First-principles data

Within r2SCAN with hybrid band edges, a film of P0.8Al0.2O2.3 on GaN (remark: a learned potential made the glass; this method failed a lab check: barrier for electrons) is found to have an electron barrier height of 5.115 eV.

Within r²SCAN, In9GaBi2 in P4/mmm is found to have a reflectance trough wavelength of 580 nm and a R at the reflectance dip of 81 %.

Within r²SCAN, scandium iridium selenide (Sc7Ir2Se2) in Imm2 is found to have a plasma energy ħω_p of 1.39 eV, an RMS Fermi velocity of 1.71 ×10⁵ m/s, a ρ0λ product of 48.4 ×10⁻¹⁶ Ω m², a lowest plasma frequency ωp of 0.67 eV, a ħω_p (max) of 2.08 eV and a ρλ product along the best axis of 22.8 ×10⁻¹⁶ Ω m².

yttrium gallium telluride (YGaTe3) in Ama2 was studied in r2SCAN + spin-orbit coupling (remark: The undoped crystal's own electrons and holes change the coefficient by 10 μV/K or more up to 10¹⁸ per cm³ at 600 K and up to 10¹⁹ at 900 K, and the second set's often at heavier doping and lower temperature too. Those values hang on the gap, and on giving electrons and holes the same relaxation time. r2SCAN usually makes a gap too narrow. HSE06 gives these bands a gap of 0.84 eV), where its intrinsic Saa(600 K) equals -47 uV/K, its intrinsic Saa(900 K) equals -48 uV/K, its undoped thermopower at 300 K with ∇T along b equals -371 uV/K, its undoped thermopower at 600 K with ∇T along b equals -296 uV/K and its undoped thermopower at 900 K with ∇T along b equals -230 uV/K.

Within r2SCAN+rVV10 with HSE06 band edges, a cubic YPt3(100)/tetragonal CaO2(001) stack (remark: this method failed a lab check: a barrier's change between two metals on one substrate) is found to have an n-type Schottky barrier height of 2.45 eV and a p-type Schottky barrier height of 2.66 eV.

Electron transport in 1T-titanium diselenide was studied in r2SCAN + spin-orbit coupling (remark: The undoped crystal's own electrons and holes change the coefficient by 10 μV/K or more up to 10²¹ per cm³ at 300 K, up to 10²¹ at 600 K and up to 10²¹ at 900 K, and the second set's often at heavier doping and lower temperature too. Those values hang on the overlap, and on giving electrons and holes the same relaxation time. r2SCAN can close a real gap. HSE06 gives these bands no gap), where its absolute Seebeck coefficient S(T = 600 K) at doping level N = 1e+18 cm⁻³ equals -19 uV/K, its absolute Seebeck coefficient S(T = 600 K) at doping level N = 1e+19 cm⁻³ equals -19 uV/K, its absolute Seebeck coefficient S(T = 600 K) at doping level N = 1e+20 cm⁻³ equals -24 uV/K and its absolute Seebeck coefficient S(T = 600 K) at doping level N = 1e+21 cm⁻³ equals -50 uV/K.

Within r²SCAN, Pd2Cu in P63/mmc is found to have a palladium 4d occupation number per atom of 9.4, a barycentre of the filled part of the Pd 4d band referenced to the Fermi energy of -2.40 eV, a copper 3d occupation number per atom of 9.8 and a barycentre of the filled part of the Cu 3d band referenced to the Fermi energy of -1.93 eV.

Within r2SCAN+rVV10, arsenene monolayer in contact with 1T-TaS2 is found to have a Wad (unrelaxed) of 0.266 J m-2, a height of the monolayer above the substrate surface of 3.32 Å, a contact work function of 5.21 eV and a vacuum level with the sheet relative to that without it of -0.316 eV.

protactinium boride (PaB12) in Fm-3m was studied in r²SCAN, where its rigidity modulus equals 232 GPa and its Young's modulus equals 530 GPa.

Within r2SCAN+rVV10, Na2HfO3 (sodium hafnate) in C2/m is found to have a volume of 12.1 A^3/atom.

Substitutional Fe on the Pt site in Cr3Si-type PtV3 (1 of 8 replaced) was studied in AM05, where its N(E) within ~0.4 eV of EF equals 1.207 states/eV per atom.

Within r2SCAN+rVV10, potassium hafnium selenide (K4HfSe4) in P42/nmc is found to have an energy above the convex hull of 6 meV/atom, a cohesive energy Ec of 3.85 eV/atom, a theoretical density of 3.53 g/cm³ and a formation energy with SOC of -1.497 eV/atom.

tantalum niobium indium carbide (TaNbInC) in P-6m2 was studied in r²SCAN, where its unscreened Drude plasma energy equals 4.34 eV, its lowest principal unscreened plasma frequency equals 3.03 eV, its energy of the lowest-lying plasmon equals 17.77 eV, its solar absorptivity of the opaque material equals 47 %, its visible light transmittance of a 10 nm film equals 25 % and its spectral width of the indefinite-permittivity range equals 0.00 eV.

Rh2SnBi in P-6m2 was studied in r²SCAN, where its lightness (L*) equals 78, its CIELAB a* equals -1, its CIELAB b* equals 11 and its metric chroma C*ab equals 11.

Within r²SCAN, Mg8PdGa2 intermetallic in C2/m is found to have an optical reflectivity R at 450 nm of 76 %, an optical reflectivity R at 550 nm of 75 %, an optical reflectivity R at 633 nm of 74 % and an optical reflectivity R at 650 nm of 73 %.

The Mössbauer hyperfine parameters of 193Ir in Ti2Ni5Ir intermetallic in Pbam was studied in r²SCAN, where its Ir IS vs. Ir metal equals 1.39 mm/s.

Substitutional P on the S site in Rb2GeS3 in C2/m (4g (0, 0.26, 0)) was studied in r2SCAN+rVV10 with HSE06 band edges, where its zero-phonon line for hole capture in charge state -1 equals 1.75 eV, its relaxation energy for hole capture in charge state -1 equals 0.61 eV, its mean phonon energy Eph for capture of a hole by the -1 charge state equals 28 meV, its lower bound on the electron–phonon coupling strength (Huang–Rhys S) for hole capture at defect charge -1 equals 21.9, its classical barrier for nonradiative hole capture in charge state -1 equals 0.52 eV and its luminescence band maximum for radiative capture of a hole by the defect with charge -1 equals 1.13 eV.

ordered Cd0.6Hg0.4S0.4Te0.6 in R3m was studied in Stillinger-Weber (force field), where its bulk modulus K equals 49 GPa.

Within r²SCAN, C54 titanium disilicide is found to have a ΔEf of -0.52 eV/atom. When TiSi2 (Fddd) is measured, the formation enthalpy is -42.9 kcal/mol (orthorhombic).

Within HSE06, the (100) surface of SrMg2PtGa in I4mm (4.4 Å film) (remark: doubtful: it includes the strain energy of another functional's geometry) is found to have a γ_surf of 0.80 J m-2.

lanthanum palladium antimonide (LaPdSb2) in P4/nmm was studied in PBEsol + spin-orbit coupling, where its maximum phonon energy equals 21 meV.

Within a hybrid's calculation of manganese's light (HSE06 ΔSCF on r2SCAN+U's structure, scaled to measurement), lead cadmium iodide (PbCdI4) in Pnma (ion: Mn2+) is found to have a Mn²⁺ emission energy of 2.1 eV.

KAgF6 in R-3m (at 1.5 GPa) was studied in PBEsol, where its ε∞ (isotropic average) equals 3.213 and its n∞ (orientational average) equals 1.793.

Substitutional Ca on the Y site in Y2Te3 (yttrium(III) telluride) in R-3m was studied in r2SCAN+rVV10 with HSE06 band edges, where its (0/1-) defect level above the top of the valence band equals 0.05 eV and its (0/1-) defect level below the bottom of the conduction band equals 1.46 eV.